| formula | symmetry | case | theory | result | experimental value |
|---|---|---|---|---|---|
| HoScO3 | Pnma | - | r2SCAN | minimum Sc–O interatomic distance 2.07 Å; minimum Ho–O interatomic distance 2.21 Å | - |
| Tl3Mn2PaS6 | C2/m | - | r2SCAN shifted to the HSE06 gap | refractive index (589 nm, nearly ⊥ bc plane) 3.56; refractive index nb at 589 nm 3.57; n at 589 nm along the indicatrix axis 4° from the crystallographic c axis 4.04 | - |
| chalcopyrite AgGaSe2 | - | - | r2SCAN+rVV10 | volume per atom 24.5 A^3/atom | volume 24.42 Å³/atom (diffraction) |
| La2SnS5 | Pbam | T = 600 K | r2SCAN | v_median of heat carriers along the axis of smallest κ 1.4 km/s; κ-weighted median phonon lifetime for transport along the least conductive direction 2.6 ps | - |
| Y8GeTe4S3 | R-3m | - | r2SCAN+rVV10 | σ_abs/V for a small spherical nanoparticle in water at λ = 400–700 nm 21 μm²/μm³; σ_abs/V for a small spherical nanoparticle in water at λ = 700–1350 nm 12 μm²/μm³ | - |
| HfTiNiSi3(010) surface | Amm2 | t_film = 7.4 Å | PBEsol | density of states within about 0.2 eV of the Fermi energy 0.680 states/eV per atom | - |
| C28H24CoN6O8 | P-1 | - | r2SCAN+rVV10 | energy above hull (E_hull) 199 meV atom⁻¹; cohesion energy 5.17 eV/atom; calculated density 1.56 g/cm3 | - |
| LaPdSbO6 | P312 | - | r2SCAN | static dielectric constant κ 14.5 | - |
| Na2TiF6 | P321 | - | HSE06 | calculated min. direct gap 7.23 eV; calculated Eg (with SOC) 7.21 eV | - |
| Ca2Au | C2/m | - | r2SCAN | ε′(633 nm) -9.3; imaginary dielectric function ε2(633 nm) 6.7 | - |
| GaN | - | F–Sn defect pair (FN–SnGa) | HSE06 | E_bind for (F(N)-Sn(Ga))^••• from F(N)^•• + Sn(Ga)^• (positive if bound) -1.39 eV; E_bind for (F(N)-Sn(Ga))^• from F(N)^× + Sn(Ga)^• (positive if bound) 1.49 eV | - |
| La2Hf2O5Te2 | I4/mmm | T = 300 K | r2SCAN+rVV10 | frequency below which phonons contribute 50% of κL 53 cm-1; frequency below which phonons contribute 90% of κL 177 cm-1 | - |
| K4V2O5S2 | C2/m | - | r2SCAN | energy above hull (E_hull) 10 meV atom⁻¹; cohesion energy 4.68 eV/atom; calculated density 2.48 g/cm3 | - |
| Ba2Cu3O4F2 | I4/mmm | - | r2SCAN | rms displacement of Ba along c at 298 K 0.125 Å; r.m.s. amplitude of thermal vibration of Ba transverse to the c-axis at T = 298 K 0.099 Å; rms displacement of Cu along c at 298 K 0.139 Å; r.m.s. amplitude of thermal vibration of Cu transverse to the c-axis at T = 298 K 0.067 Å; rms displacement of O along c at 298 K 0.189 Å; r.m.s. amplitude of thermal vibration of O transverse to the c-axis at T = 298 K 0.076 Å | - |
| Sr2PdAlO6 | R-3m | - | r2SCAN | volume per atom 12.1 A^3/atom | - |
| AgPN2 | I-42d | - | PBEsol | calculated direct band gap 2.644 eV | - |